Calculations on neutral H at an interstitial site in monoclinic O6 Th1 Ti2 [No. 15] (supercell size: 36 atoms) with HSEsol yield a calculated widest band gap in the vicinity of the Fermi level of 3.419 eV, a calculated highest occupied to lowest unoccupied eigenvalue gap of 1.429 eV, a net spin magnetisation per cell of 1 μ_B and a largest local magnetic moment (spin contribution) of 0.417 μ_B.

Calculations on a neutral vacancy on the O sublattice (next to 3 Al and 1 Zn) in cubic Al4 Cd1 O8 Zn1 [No. 216] (supercell size: 28 atoms) with PBE0@PBE yield a calculated widest band gap in the vicinity of the Fermi level of 3.739 eV and a calculated highest occupied to lowest unoccupied eigenvalue gap of 3.739 eV.

Calculations on a neutral N antisite on the Br site in monoclinic Br2 H8 N4 Zn1 [No. 12] (supercell size: 30 atoms) with HSE06@PBE yield a calculated widest band gap in the vicinity of the Fermi level of 3.246 eV, a calculated highest occupied to lowest unoccupied eigenvalue gap of 3.246 eV, a net spin magnetisation per cell of 2 μ_B and a largest local magnetic moment (spin contribution) of 0.635 μ_B.

Calculations on C incorporated on the N sublattice in cubic ordered Ga0.25Al0.75N [No. 215] (12.5% C substitution) with PBEsol yield a calculated widest band gap in the vicinity of the Fermi level of 1.971 eV and a calculated highest occupied to lowest unoccupied eigenvalue gap of 0.000 eV. Measurements on Ga0.25Al0.75N (alloy, P63mc) find a band gap of 5.2 eV (film, doped, 295 K, photoluminescence).

Calculations on monoclinic C8 N1 Si9 [No. 8] (middle dopant–dopant configuration) with PBE yield a calculated widest band gap in the vicinity of the Fermi level of 2.348 eV and a calculated highest occupied to lowest unoccupied eigenvalue gap of 0.000 eV.

Calculations on a neutral vacancy on the Ga sublattice in zinc-blende GaAs (supercell size: 32 atoms) with r²SCAN (remark: doubtful: the moment doesn't fit the electron count, so bands are partly filled on this k-mesh) yield a calculated widest band gap in the vicinity of the Fermi level of 0.690 eV and a calculated highest occupied to lowest unoccupied eigenvalue gap of 0.000 eV. Experimentally, undoped GaAs (F-43m) has a band gap of 1.43 eV (bulk).

Calculations on Ti incorporated on the Ta sublattice (site 2 of 2) in monoclinic Lu1 O8 Ta2 Y1 [No. 3] (site fraction 1/4) with HSEsol yield a calculated widest band gap in the vicinity of the Fermi level of 4.455 eV, a calculated highest occupied to lowest unoccupied eigenvalue gap of 0.261 eV, a net spin magnetisation per cell of 1 μ_B and a largest local magnetic moment (spin contribution) of 0.272 μ_B.

Calculations on orthorhombic Ge1 Si11 [No. 25] with HSEsol yield a calculated widest band gap in the vicinity of the Fermi level of 1.090 eV and a calculated highest occupied to lowest unoccupied eigenvalue gap of 1.090 eV.

With PBEsol, we obtain for a neutral La antisite on the Y site in rhombohedral Al2 La1 O6 Y1 [No. 155] (supercell size: 40 atoms) a calculated widest band gap in the vicinity of the Fermi level of 4.405 eV and a calculated highest occupied to lowest unoccupied eigenvalue gap of 4.405 eV.

Calculations on cubic ordered AlSb0.25As0.75 [No. 215] with PBEsol+D3(BJ) yield a calculated widest band gap in the vicinity of the Fermi level of 0.692 eV and a calculated highest occupied to lowest unoccupied eigenvalue gap of 0.692 eV.

Calculations on a neutral Y antisite on the Ta site (site 2 of 2) in monoclinic La1 O8 Ta2 Y1 [No. 3] (supercell size: 24 atoms) with revTPSS yield a calculated widest band gap in the vicinity of the Fermi level of 4.072 eV and a calculated highest occupied to lowest unoccupied eigenvalue gap of 0.000 eV.

Calculations on P substituting for S (site 4 of 5) in 15R-ZnS [R3m] (1 in 20) with PBE (remark: doubtful: the moment doesn't fit the electron count, so bands are partly filled on this k-mesh) yield a calculated widest band gap in the vicinity of the Fermi level of 1.671 eV and a calculated highest occupied to lowest unoccupied eigenvalue gap of 0.000 eV. When undoped ZnS (phase not stated) is measured, the band gap is 3.54 eV (bulk).

With BLYP, we obtain for a neutral O self-interstitial in rhombohedral Ga1 La1 O6 Sc2 [No. 146] (supercell size: 40 atoms) a calculated widest band gap in the vicinity of the Fermi level of 4.038 eV and a calculated highest occupied to lowest unoccupied eigenvalue gap of 4.038 eV.

With LDA, we obtain for Ga incorporated on the Ge sublattice in orthorhombic ordered Ge0.5Si0.5O2 [No. 20] (site fraction 1/4) a calculated widest band gap in the vicinity of the Fermi level of 4.210 eV and a calculated highest occupied to lowest unoccupied eigenvalue gap of 0.000 eV.

With PBEsol, we obtain for As incorporated on the S sublattice (site 3 of 3) in monoclinic Lu4 O1 S5 [No. 5] (20% As substitution) a calculated widest band gap in the vicinity of the Fermi level of 0.840 eV and a calculated highest occupied to lowest unoccupied eigenvalue gap of 0.000 eV.

With PBEsol, we obtain for a neutral O self-interstitial in rhombohedral Cu3 Li1 O2 [No. 166] (supercell size: 24 atoms) a calculated widest band gap in the vicinity of the Fermi level of 0.511 eV and a calculated highest occupied to lowest unoccupied eigenvalue gap of 0.079 eV.

Calculations on sulvanite Cu3NbSe4 [No. 215] with WC yield a calculated widest band gap in the vicinity of the Fermi level of 1.309 eV and a calculated highest occupied to lowest unoccupied eigenvalue gap of 1.309 eV. In the lab, it shows a band gap of 2.14 eV (powder, optical absorption).

Calculations on a neutral vacancy on the O sublattice (next to 1 Nb) in orthorhombic Nb1 O6 Pb2 Sc1 [No. 38] (supercell size: 30 atoms) with PBE yield a calculated widest band gap in the vicinity of the Fermi level of 1.313 eV and a calculated highest occupied to lowest unoccupied eigenvalue gap of 0.092 eV. Experimentally, undoped Nb1 O6 Pb2 Sc1 (alloy, Pm-3m) has a band gap of 3.2 eV (optical absorption edge).

Calculations on vanadium incorporated on the W sublattice in hexagonal ordered W0.5Mo0.5Se2 [No. 187] (site fraction 1/4) with PBE (remark: doubtful: the moment doesn't fit the electron count, so bands are partly filled on this k-mesh) yield a calculated widest band gap in the vicinity of the Fermi level of 0.628 eV and a calculated highest occupied to lowest unoccupied eigenvalue gap of 0.000 eV. Measurements on W0.5Mo0.5Se2 (monolayer, P63/mmc) find an optical gap of 1.65 eV (monolayer, 12 K, photoluminescence).

Calculations on a neutral I vacancy in NaI [Fm-3m] (32-atom cell) with HSEsol yield a calculated widest band gap in the vicinity of the Fermi level of 3.241 eV, a calculated highest occupied to lowest unoccupied eigenvalue gap of 0.532 eV, a net spin magnetisation per cell of 1 μ_B and a largest local magnetic moment (spin contribution) of 0.022 μ_B. Experiment gives undoped NaI (Fm-3m) a band gap of 5.9 eV.

With HSE06, we obtain for a neutral Al antisite on the In site in monoclinic ordered In0.25Al0.75N [No. 6] (supercell size: 32 atoms) a calculated widest band gap in the vicinity of the Fermi level of 3.559 eV and a calculated highest occupied to lowest unoccupied eigenvalue gap of 3.559 eV.

Calculations on Bi incorporated on the Mn sublattice in tetragonal Cr2 Mn1 O4 [No. 141] (site fraction 1/4) with HSE06 yield a calculated widest band gap in the vicinity of the Fermi level of 2.534 eV, a calculated highest occupied to lowest unoccupied eigenvalue gap of 0.000 eV, a net spin magnetisation per cell of 10 μ_B and a largest local magnetic moment (spin contribution) of 4.452 μ_B. Experiment gives undoped Cr2 Mn1 O4 (Fd-3m) a band gap of 2.5 eV (single crystal, 10 K, optical conductivity onset from reflectivity).

With HSE06@PBE, we obtain for trigonal ordered MoS0.75Te1.25 [No. 156] a calculated widest band gap in the vicinity of the Fermi level of 0.648 eV and a calculated highest occupied to lowest unoccupied eigenvalue gap of 0.648 eV.

Calculations on a neutral vacancy on the O sublattice in cristobalite-type BAsO4 [No. 82] (supercell size: 30 atoms) with revPBE+D3(BJ) yield a calculated widest band gap in the vicinity of the Fermi level of 3.145 eV and a calculated highest occupied to lowest unoccupied eigenvalue gap of 3.145 eV.